orthorhombic rubidium sodium lithium hydride RbNa$_2$LiH$_4$ in Cmcm, #63 by hybrid DFT (HSE06) => calculated E$_g$ (direct) 4.86 eV, calculated band gap in the presence of spin-orbit coupling 4.70 eV
rhombohedral cesium lead chloride Cs$_4$PbCl$_6$ in R$\bar{3}$c, #167 by r2SCAN+rVV10 => calculated E$_g$^dir (with SOC) 3.88 eV; vs measured: optical gap = 4.37 eV (optical absorption)
P-6m2 WC(10-10) on Fm-3m Fe3Al(100) by r2SCAN+rVV10 => W$_{sep}$ 5.50 J m⁻², shortest distance across the interface 2.04 Å, ΔΦ (WC relative to Fe$_3$Al) 1.39 eV
hexagonal TmPtIn intermetallic in P$\bar{6}$2m, #189 by DFT (r2SCAN) => Eliashberg coupling constant λ 0.52, partial λ of the lowest three phonon branches relative to λ$_{tot}$ 24 %, superconducting T$_c$ without 4f moments 0.89 K, T$_c$ (anisotropic gap, no 4f moments) 0.92 K, T$_c$ (McMillan, no 4f moments) 1.0 K, Allen–Dynes T$_c$ neglecting 4f magnetic moments 1.0 K
HgIn2TeS3 in P1 by r2SCAN+rVV10 => E$_{hull}$ 67 meV atom⁻¹, cohesion energy 3.07 eV atom⁻¹, mass per unit volume 5.54 g cm⁻³, E$_{form}$ (SOC) -0.533 eV atom⁻¹
tetragonal strontium calcium molybdenum oxide SrCaMo$_2$O$_8$ in I$\bar{4}$, #82 by revTPSS => hole conductivity effective mass (directional harmonic mean) 2.309 m₀
trigonal strontium nickel oxide Sr$_4$Ni$_3$O$_9$ in P321, #150 by r2SCAN+U and HSE06 => static dielectric constant 22
orthorhombic barium aluminum selenide BaAl$_2$Se$_4$ in Cccm, #66 by r2SCAN + spin-orbit coupling => r2SCAN+SOC band gap 3.43 eV
monoclinic Ba$_3$AuIn$_3$ intermetallic in C2/m, #12 by DFT (r2SCAN) => formation energy per atom -0.6 eV atom⁻¹
triclinic bismuth zinc vanadium oxide BiZn$_2$VO$_6$ in P$\bar{1}$, #2 by hybrid DFT (HSE06) => high-frequency dielectric constant 4.29, refractive index 2.07, optical anisotropy Δn 0.067, R (below E$_g$) 0.122, electronic contribution to the polarizability 16.2 Å³ per formula unit
MgCd4Te5 in R3m, Cr on Mg's site by r2SCAN+rVV10 with HSE06 band edges => emission bandwidth at 300 K for hole capture by a center of charge -1 0.21 eV
monoclinic gallium aluminum nitride GaAl$_2$N$_3$ in Cm, #8, $\mathrm{H_{i}}$ defect by DD-RSH-CAM => (−/+) defect level above the top of the valence band 3.53 eV, (−/+) defect level below the bottom of the conduction band 1.89 eV
hexagonal La$_2$O$_3$ in P$\bar{3}$m1, #164, interstitial F ($\mathrm{F_{i}}$) diffusion, -1 charge state by DFT (r2SCAN) => migration barrier in the (0 0 1) plane 1.23 eV, 3D migration energy E$_m$ (upper bound) 1.71 eV
orthorhombic barium copper fluoride Ba$_2$CuF$_6$ in Cmce, #64 by DFT (r2SCAN) => E$_{hull}$ 0.0 meV atom⁻¹, cohesion energy 4.91 eV atom⁻¹, mass per unit volume 5.51 g cm⁻³
Sr2Fe3O3Se2 in Pbam, (100) surface, ending in Fe over O by DFT (r2SCAN) => atom-projected moment m of the Fe atoms closest to the surface 3.04 Bohr magnetons
tetragonal Ag$_2$CuRu intermetallic in P4mm, #99 by hybrid DFT (HSE06) => calculated bandgap 0.0 eV
trigonal magnesium zinc oxide MgZnO$_2$ in P3m1, #156 by DFT (r2SCAN) => cell volume per atom 12 Å³/atom
P21/c NdS2(100) on Pnma CaZrO3(010) by r2SCAN+rVV10 => W$_{sep}$ 1.39 J m⁻², shortest distance across the interface 2.26 Å, potential step due to the interface dipole 1.68 eV
tetragonal strontium rhodium germanide SrRhGe$_3$ in I4mm, #107 by PET-OMat-S (machine-learned potential) => minimum optical phonon frequency ω$_{min}$ at the Γ point (imaginary modes negative) 95.31 1/cm
rhombohedral Y$_8$GeAs$_4$S$_3$ in R$\bar{3}$m, #166 by DFT (r2SCAN) => CIELAB lightness L* 59, a* coordinate in CIELAB color space 3, b* (CIELAB color) -5, CIELAB chroma 6
hexagonal LaFe$_2$Al$_9$ intermetallic in P6/mmm, #191 by DFT (r2SCAN) => modulus of rigidity (G) 57.7 GPa, modulus of elasticity in tension 143 GPa, Poisson's coefficient ν 0.24, mass per unit volume 3.94 g cm⁻³, bulk modulus −V(∂P/∂V) 92.6 GPa, universal anisotropic index 0.41
Ba2PtIrN2 in Pmmm by DFT (r2SCAN) => relative increase in electrical resistivity with temperature at 300 K 0.45 % per K, 77 K resistivity 0.76 uOhm cm, electrical resistivity ρ at 300 K of a 8 nm wire oriented along the most favourable of the three axes 5.6 uOhm cm, electronic mean free path λ at T = 300 K weighted by contribution to the current 33 nm, Drude scattering time τ at 300 K 41 fs, Wiedemann–Franz electronic thermal conductivity at 300 K 140 W/(m K)
tetragonal CrMn$_5$Co$_2$ intermetallic in I4/mmm, #139 by r2SCAN + spin-orbit coupling => m$_{orb}$(Co) for M ∥ c 0.045 Bohr magnetons
Cu3Au-type NbIr$_3$ (100)/cubic perovskite KTaO$_3$ (100) interface by r2SCAN+rVV10 (remark: this method failed a lab check: work of separation) => W$_{sep}$ 0.954 J m⁻²
tetragonal potassium gold oxide K$_3$AuO$_2$ in P4$_2$/mnm, #136 by hybrid DFT (HSE06) => calculated bandgap 3.6 eV
Y4ScCu5 in P4/mmm, (110) surface, 4.8 Å film by DFT (r2SCAN) => electron work function 3.2 eV
cubic cesium sodium zirconium bromide Cs$_2$NaZrBr$_6$ in Fm$\bar{3}$m, #225 by r2SCAN+rVV10 => V$_{zz}$ at the Br nucleus 12.9 ×10²¹ V/m², quadrupole asymmetry parameter for bromine 0.45, magnitude of e²qQ/h at the Br site 96.1 MHz, highest-frequency Br NQR line 49.6 MHz
ScPd8Bi2 in Immm by DFT (r2SCAN) => interband contribution to ε$_2$ at 0.5 eV 74, interband contribution to ε$_2$ at 0.75 eV 45, interband contribution to ε$_2$ at 1 eV 33, interband contribution to ε$_2$ at 1.25 eV 30, interband contribution to ε$_2$ at 1.5 eV 30, interband contribution to ε$_2$ at 2 eV 21
orthorhombic Y$_4$ZnGa$_3$ intermetallic in Pmm2, #25 by DFT (r2SCAN) => plasma energy 2.96 eV, square root of the mean-square Fermi velocity 3.48 ×10⁵ m/s, product of resistivity and mean free path 20.6 ×10⁻¹⁶ Ω m², min. plasma freq. 2.14 eV, max. plasma freq. 3.51 eV, resistivity–mean free path product along the best axis 14.7 ×10⁻¹⁶ Ω m²
orthorhombic SrCaZnAsP in Cmc2$_1$, #36 by DFT (r2SCAN) => wavenumber of the most intense infrared band 260 1/cm, intensity of the strongest IR band 414 km/mol, total integrated IR intensity 1957 km/mol, largest ω$_{LO}$ among the polar modes 306 1/cm
WO2F2 in Cmcm by r2SCAN+rVV10 => pressure coefficient of the band gap dE_g/dP -26.1 meV/GPa, calculated change in band gap per unit volumetric strain 0.95 eV, calculated V(∂E$_g$^dir/∂V) 0.91 eV, bulk modulus −V(∂P/∂V) 36.2 GPa
monoclinic potassium tin hydride KSnH in P2$_1$/m, #11 by DFT (r2SCAN) => formation energy per atom -0.3 eV atom⁻¹